According to MS0, Ca2SnTe3 (space group Immm) has a mean atomic volume of 32.9 A^3/atom.
At the PET-OMAD-S+D3(BJ) (machine-learned potential) level, Hf3GeO8 (space group P-43m, No. 215) shows a mean atomic volume of 10.4 A^3/atom.
According to MACE-MPA-0 (machine-learned potential), Pd3Sb2 (space group Ibam) has a mean atomic volume of 19.4 A^3/atom.
At the PET-OMAD-S (machine-learned potential) level, silica (space group I4_1/amd, No. 141) shows a mean atomic volume of 8.6 A^3/atom. In experiments on SiO2 (P3121), the volume is 12.56 Å³/atom (diffraction).
According to vdW-DF2, Po3TeSe8 (space group P2/m) has a mean atomic volume of 33.1 A^3/atom.
According to r2SCAN, PdRhLaSbAs (space group P4/nmm, No. 129) has a mean atomic volume of 20.7 A^3/atom.
According to PET-OMat-S+D3(BJ) (machine-learned potential), Sc2In2AlN5 (space group R-3m) has a mean atomic volume of 11.2 A^3/atom.
According to r2SCAN+U, Ni2TeO3F2 (space group Pnma, No. 62) has a mean atomic volume of 12.1 A^3/atom.
At the r2SCAN level, lithium perrhenate (space group I-43m, No. 217) shows a mean atomic volume of 30.4 A^3/atom. In the lab, LiReO4 (P-1) shows a volume of 14.47 Å³/atom (diffraction).
At the HSE06 level, delafossite copper aluminum oxide (space group R-3m, No. 166) shows a mean atomic volume of 10.0 A^3/atom. In the lab, it shows a volume of 10.04 Å³/atom (diffraction).
According to HSE06, tin selenide (space group P6_3mc, No. 186) has a mean atomic volume of 39.9 A^3/atom. In the lab, SnSe (Fm-3m) shows a volume of 27.27 Å³/atom (diffraction).
At the HSE06+D3 level, C7H5AtO2 (space group P21) shows a mean atomic volume of 12.3 A^3/atom.
At the vdW-DF3-opt2 level, inverse Heusler CoFe2Si shows a mean atomic volume of 10.8 A^3/atom.
At the r2SCAN level, Al9LaCa2 (space group R-3m, No. 166) shows a mean atomic volume of 20.5 A^3/atom.
According to SevenNet-0 (machine-learned potential), MgRh2In (space group R-3m) has a mean atomic volume of 16.1 A^3/atom.
According to r2SCAN, Co2MgLu3 (space group P4/mmm, No. 123) has a mean atomic volume of 20.5 A^3/atom.
According to r2SCAN+rVV10, RuAuTe4 (space group P2/m, No. 10) has a mean atomic volume of 26.2 A^3/atom.
At the r2SCAN+rVV10 level, AgPtW6 (space group Pm-3, No. 200) shows a mean atomic volume of 15.6 A^3/atom.
At the r2SCAN+rVV10 level, thorium sesquiselenide (space group Pnma, No. 62) shows a mean atomic volume of 26.1 A^3/atom.
At the MACE-MPA-0 (machine-learned potential) level, LiAlO2 (space group Aem2) shows a mean atomic volume of 10.6 A^3/atom. As measured, LiAlO2 (P41212) has a volume of 10.43 Å³/atom (345 K, diffraction).
According to r2SCAN+U, cryolite-type sodium hexafluoromanganate(III) has a mean atomic volume of 12.4 A^3/atom. Measurements on it find a volume of 12.55 Å³/atom (diffraction).
At the r2SCAN level, Pd3LaGe2 (space group C2/m, No. 12) shows a mean atomic volume of 18.5 A^3/atom.
At the rVV10 level, Mo2WSTe3Se2 (space group Cm, No. 8) shows a mean atomic volume of 23.9 A^3/atom.
At the HSE06 level, ordered Ba0.5Sr1.5CuO2Se (space group I4mm, No. 107) shows a mean atomic volume of 18.4 A^3/atom.